DFT-r2SCAN predicts that Zn2(SeO4)(TeO3) (P2_1, monoclinic) has a conduction-band mass along the layers of 1.5 m_0, a density of states effective mass for electrons of 1.4 m_0, a 300 K effective density of conduction-band states N_C of 4e+19 cm^-3, an energy separation to the next conduction band of 0.55 eV, a m_h* of 9.0 m_0 and an in-plane hole effective mass m*_h,∥ of 10 m_0.
DFT-r2SCAN predicts that SrHfWO6 (P-31c) has an rms thermal displacement of Sr atoms parallel to c at 298 K of 0.079 angstrom, an rms vibrational amplitude of strontium in a direction perpendicular to c at 298 K of 0.104 angstrom, an rms thermal displacement of Hf atoms parallel to c at 298 K of 0.106 angstrom, an rms vibrational amplitude of hafnium in a direction perpendicular to c at 298 K of 0.074 angstrom, an rms thermal displacement of W atoms parallel to c at 298 K of 0.091 angstrom and an rms vibrational amplitude of tungsten in a direction perpendicular to c at 298 K of 0.071 angstrom.
DFT-PBEsol gives a neutral Zn-on-Ni antisite in YNi4Zn8 (C2/m) (26-atom cell) a near-Fermi-level density of states (DOS, window half-width ≈ 0.4 eV) of 0.487 states/eV per atom.
r2SCAN+U predicts that a random alloy of Gd0.625Y0.375VO3 (Pnma) has a formation energy of -3.25 eV/atom.
DFT-PBEsol gives Al3GaC2O2 (Fmm2, orthorhombic) (remark: doubtful) a direction-averaged hole mass m_h (harmonic mean) of 0.698 m_0.
DFT-r2SCAN predicts that MnCo6Al5 (010) (Cmmm, orthorhombic) (terminated by Co2Al2 over MnCo2Al) has a surface energy of 2.11 J/m2.
DFT-r2SCAN gives Bi2ZrO5 (Pnma, orthorhombic) a Bi-site V_zz of -15.3 ×10²¹ V/m², an EFG asymmetry (Bi) of 0.95, a magnitude of C_Q(Bi) of 156 MHz, a highest Bi NQR frequency of 23.9 MHz, a Zr-site V_zz of 2.62 ×10²¹ V/m² and an EFG asymmetry (Zr) of 0.98.
r2SCAN with spin–orbit coupling predicts that holes in YAg(CO3)2 (C2/c) (remark: The holes are so heavy that they may hop rather than move in bands, which the calculation assumes) has a S at carrier concentration 1e+18 cm⁻³ and T = 300 K of 805 μV/K, a S at carrier concentration 1e+19 cm⁻³ and T = 300 K of 606 μV/K, a S at carrier concentration 1e+20 cm⁻³ and T = 300 K of 408 μV/K and a S at carrier concentration 1e+21 cm⁻³ and T = 300 K of 208 μV/K.
DFT-r2SCAN predicts that Zr4Fe4Si7 (I4/mmm) has a maximum phonon frequency of 458 1/cm, an average phonon frequency ⟨ω⟩ of 253 1/cm, a Debye temperature from the mean lattice vibrational frequency of 486 K, a max. phononic bandgap width of 14 1/cm, a zero-point vibrational energy (ZPVE) of 47.1 meV/atom and a specific heat capacity at constant volume c_V (T = 298 K) of 0.417 J g⁻¹ K⁻¹.
DFT-HSE06 gives SrCa2Al (P4mm, tetragonal) a frequency of the lowest Γ-point optical mode (negative values denote imaginary frequencies) of 85.74 1/cm.
r2SCAN+rVV10 predicts that Sr8P5Te (I-4, tetragonal) has a g(E_F) of 0.58 per eV per atom.
DFT-HSE06 gives Mg3CdB8 (P6/mmm, hexagonal) a computed band gap of 0.00 eV.
PET-OMAD-S (machine-learned potential) predicts that Y6P3TeS2 (C2/m, monoclinic) (+1.12% shear deformation between [100] and [010]) has a frequency of the lowest Γ-point optical mode (negative values denote imaginary frequencies) of 96.94 1/cm.
r2SCAN with HSE06 band edges gives Sn on Ca's site in Ca6SnO8 (Fm-3m) (remark: further charges may be stable) a 300 K emission peak width (FWHM) for capture of a VBM hole by the 0 charge state of 0.66 eV.
PET-OMat-S (machine-learned potential) gives Ni8Ga (I4/mmm, tetragonal) an average volume per atom of 11.0 Å³ per atom.
DFT-HSE06 gives a Pb dopant on a Hf site in non-crystalline O0.6364La0.1818Hf0.1818 (mean across sites) (remark: this method missed its lab check; a learned potential made the glass) a vertical transition level (-2 → -1) relative to the valence band maximum of 0.69 eV and a vertical transition level (-2 → -1), depth below the conduction band minimum of 4.64 eV.
rVV10 gives PS (C2/c) (at 2 GPa) an average volume per atom of 21.3 Å³ per atom. In experiments on PS (C2/c) at ambient pressure, the volume is 23.57 Å³/atom (diffraction).
SCAN+rVV10 gives CuAl2-type Ta2Ni an average volume per atom of 15.1 Å³ per atom. As measured, it has a volume of 15.69 Å³/atom (diffraction).
r2SCAN+rVV10 gives a La2BiO2 (101)/ZnGeP2 (110) stack a minimum interfacial distance of 1.85 angstrom and a dipole potential step across the interface of -3.73 eV.
SCAN gives TaIr (Pm-3m) a near-Fermi-level density of states (DOS, window half-width ≈ 0.2 eV) of 1.108 states/eV per atom and a ⟨v_F⟩ of 5.530 10⁵ m/s.
r2SCAN+rVV10 shifted to the HSE06 gap predicts that CsPbTaO4 (P21/m) has a long-wavelength refractive index of 1.91, an ε_inf of 3.66, an index of refraction at 589 nm of 1.96, a zero-frequency electronic birefringence Δn(0) of 0.058, a birefringence (λ = 589 nm) of 0.069 and a V-number of 28.
DFT-HSE06 predicts that Ca2Cr2O7 (C2/m, monoclinic) has a computed smallest valence-to-conduction band separation at the same k-point of 2.19 eV.
DFT-HSE06 predicts that UNpN4 (R-3m) has a computed band gap of 0.00 eV.
r2SCAN+rVV10 gives a TiN (100)/Co2MnSn (100) stack an ideal work of separation of 4.48 J/m2, a minimum interfacial distance of 1.89 angstrom and a ΔΦ (TiN relative to Co2MnSn) of -1.52 eV.
r2SCAN+rVV10 gives a Ni3P (110)/CuSe2 (101) stack an ideal work of separation of 1.52 J/m2, a minimum interfacial distance of 2.29 angstrom and a ΔΦ (Ni3P relative to CuSe2) of -0.366 eV.
DFT-PBEsol predicts that HgSbOSe (C2, monoclinic) has an electron effective mass m* of 0.32 m_0.
DFT-r2SCAN predicts that Ti4Al3 (P6_3/m, hexagonal) has a near-Fermi-level density of states (DOS, window half-width ≈ 0.4 eV) of 0.669 states/eV per atom.
PBEsol on HSE06 bands with spin–orbit coupling gives Ca2Ge (Fm-3m, cubic) ((001) biaxial strain, ε = -0.75%) a directionally averaged electron mobility at 300 K of 130.8 cm² V⁻¹ s⁻¹, a mean μ_e in the strained plane at 300 K of 134.4 cm² V⁻¹ s⁻¹ and a 300 K electron mobility, perpendicular to the plane of strain of 123.7 cm² V⁻¹ s⁻¹.
DFT-PBEsol predicts that Ti2ZnAl3 (10-10) (P6_3/mmc, hexagonal) (t_film = 13.3 Å) has a near-Fermi-level density of states (DOS, window half-width ≈ 0.2 eV) of 0.860 states/eV per atom.
r2SCAN+rVV10 shifted to the HSE06 gap predicts that K2LiEuCl6 (Fm-3m, cubic) has a linear absorption coefficient (direct transitions, 589 nm) of 0.00 per μm and a theoretical maximum power conversion efficiency of a 0.5 μm thick solar cell from direct absorption of 11.4 %.
DFT-HSE06 gives the (110) surface of Nd2NCl3 (Pbcn) (ending in half a plane of Cl over Cl, from the bulk band edges) (remark: 4f levels left out) an E_vac − E_CBM of 2.32 eV.
DD-r2SCANH predicts that Ca4Po3Te (Pm-3m, cubic) ((001) biaxial strain, ε = +1.2%) has a computed band gap of 2.67 eV.